Benchmark for hydrophilite (CaCl2)

Lattice thermal conductivity at 300 K. Calculations give 1.6 W/(m K) with Boltzmann equation in PET-OMAD (on a structure that the potential relaxed and DFT didn't), by the Boltzmann equation in a learned potential, 2.54 W/(m K) with Boltzmann equation in r2SCAN+rVV10, 2.5 W/(m K) with r2SCAN+rVV10 and 2.06 W/(m K) with Boltzmann equation in PET-MAD, on a structure that the potential relaxed and DFT didn't, by the Boltzmann equation in a learned potential. Experiment gives 0.04 W/(cm K), or 4 W/(m K) (thermal conductivity).

Formation energy. Calculations give -2.57 eV/atom with PBE+D3, -2.726 eV/atom with PET-OMATPES (a learned potential that was trained on r2SCAN), at its own relaxed structure and not DFT's, -2.59 eV/atom with PBE0, -2.799 eV/atom with r2SCAN+rVV10, -2.552 eV/atom with BLYP, -2.629 eV/atom with DFT (LDA), -2.613 eV/atom with BEEF-vdW, with its ensemble's spread, -2.589 eV/atom with PET-OMat-S (machine-learned potential), -2.645 eV/atom with optB86b-vdW, -2.45 eV/atom with DFT (PBE), -2.449 eV/atom with PET-OMAD-S (machine-learned potential), -2.73 eV/atom with the RPA on formation and cohesion (on r2SCAN's orbitals), -2.635 eV/atom with vdW-DF3-opt2 and -2.795 eV/atom with r2SCAN+D4. Experiment gives -795.7 kJ/mol, or -2.749 eV/atom (formation enthalpy, 298 K, experimental value from the JANAF tables), -795 kJ/mol, or -2.7464 eV/atom (formation enthalpy, hydrophilite, 298 K), -190 kcal/mol, or -2.746 eV/atom (formation enthalpy) and -795.1 kJ/mol, or -2.747 eV/atom (formation enthalpy, 298 K, Kubaschewski thermochemical tables).

Static dielectric constant. Calculations give 6.46 with r2SCAN+D4, 6.5 with r2SCAN+rVV10, 7.156 with DFT (PBE), 6.47 with r2SCAN and r2SCAN+rVV10, 7.138 with DFT (PBEsol) and 7.169 with PW91. Experiment gives 10.5 (deformed rutile).

Thermal expansion at 300 K. Calculations give 22.95 10⁻⁶/K with DFT (PBEsol) and 19.1 10⁻⁶/K with DFT (r2SCAN). In the lab it is 22.3 10⁻⁶/K (300 to 463 K).

Heat capacity at 300 K. Calculations give 72.57 J/(K mol CaCl2) with DFT (PBEsol) and 71.91 J/(K mol CaCl2) with DFT (r2SCAN). Experiment gives 74.4 J/(mol K) (heat capacity) and 72.61 J/(mol K) (heat capacity, orthorhombic C35, 298 K).

Density. Calculations give 2.249 g/cm³ with DFT (PBEsol), 2.19 g/cm³ with DFT (r2SCAN), 2.14 g/cm³ with hybrid DFT (HSE06), 2.111 g/cm³ with DFT (PBE) and 2.24 g/cm³ with r2SCAN+rVV10. Experiment gives 2.22 g/cm³ (298 K), 2.16 g/cm³ (298 K), 2.152 g/cm³ (C35) and 2.15 g/cm³ (given as specific gravity).